DFT results

orthorhombic GaAsO4 (gallium orthoarsenate) (space group C222_1, No. 20)
functional: r2SCAN meta-GGA
calculated Eg: 4.16 eV

triclinic Au3Se5 (space group P1, No. 1)
functional: HSE06 hybrid DFT
calculated Eg: 0.29 eV

orthorhombic Al5RuTi2 (space group Cmmm, No. 65)
functional: r2SCAN meta-GGA
calculated Eg: 0.00 eV

cubic Ba2NaO6At (space group Fm-3m, No. 225), -3.6% uniaxial strain along [001]
functional: HSE06 hybrid DFT
calculated Eg: 2.93 eV

KSrP (space group Pnma)
functional: G0W0 with spin-orbit coupling
calculated Eg: 2.60 eV

LaMnSbO6 (space group P312), -2% biaxial strain in the (0001) plane
functional: HSE06 hybrid DFT
calculated Eg: 4.25 eV

MgSc3Fe2 (space group P4/mmm)
functional: HSE12s
calculated Eg: 0.00 eV

CaMnO3 (space group Cmcm)
functional: HSE06 hybrid DFT
calculated Eg: 2.01 eV
lab value: CaMnO3 (Pnma): optical gap = 1.55 eV (at room temperature, from the onset of optical conductivity)

monoclinic K3BBi2 (space group C2/c, No. 15)
functional: HSE12
calculated Eg: 1.38 eV

Ga2Ta4C, (100)-oriented film, about 7 Å thick (on the ordered crystal's own axes), with Ti for the outermost Ta
functional: HSE06 hybrid DFT
calculated Eg: 0.00 eV

monoclinic Zn2Fr2Se3 (space group C2/m, No. 12)
functional: HSE06 hybrid DFT
calculated Eg: 2.05 eV

CdSn5O6, sheet, +0.8% biaxial strain in its plane
functional: r2SCAN+rVV10
calculated Eg: 1.80 eV

rhombohedral TiNBr (titanium nitride bromide) (space group R-3m, No. 166)
functional: vdW-DF-cx
calculated Eg: 0.53 eV

monoclinic Rh2PdNa2Se6 (space group C2/m, No. 12)
functional: HSE06 hybrid DFT
calculated Eg: 1.07 eV

Sr2Au4Al3Sn (space group P-4m2)
functional: r2SCAN meta-GGA
calculated Eg: 0.00 eV

C4H9PO4S (space group Pc)
functional: rVV10
calculated Eg: 3.71 eV

HfGe2MoTe3O2F16 (space group P1)
functional: DD-r2SCANH with spin-orbit coupling
calculated Eg: 3.76 eV

trigonal Mg2SrF6 (space group P-31m, No. 162)
functional: DFT-LDA
calculated Eg: 6.82 eV

CaAl2Te4 (space group I422)
functional: r2SCAN+rVV10
calculated Eg: 1.74 eV

Mo5O14 (space group P-1)
functional: HSE06 hybrid DFT
calculated Eg: 0.49 eV

tetragonal BaKSeBr (space group P4/mmm, No. 123)
functional: r2SCAN+rVV10
calculated Eg: 2.66 eV

monoclinic Mg2SrI6 (space group C2/m, No. 12)
functional: HSE06 hybrid DFT
calculated Eg: 4.32 eV

trigonal Zn2EuBaO2Se2 (space group P3m1, No. 156)
functional: HSE06 hybrid DFT
calculated Eg: 0.82 eV

monoclinic CuPt3Sc4 (space group Pm, No. 6)
functional: r2SCAN meta-GGA
calculated Eg: 0.00 eV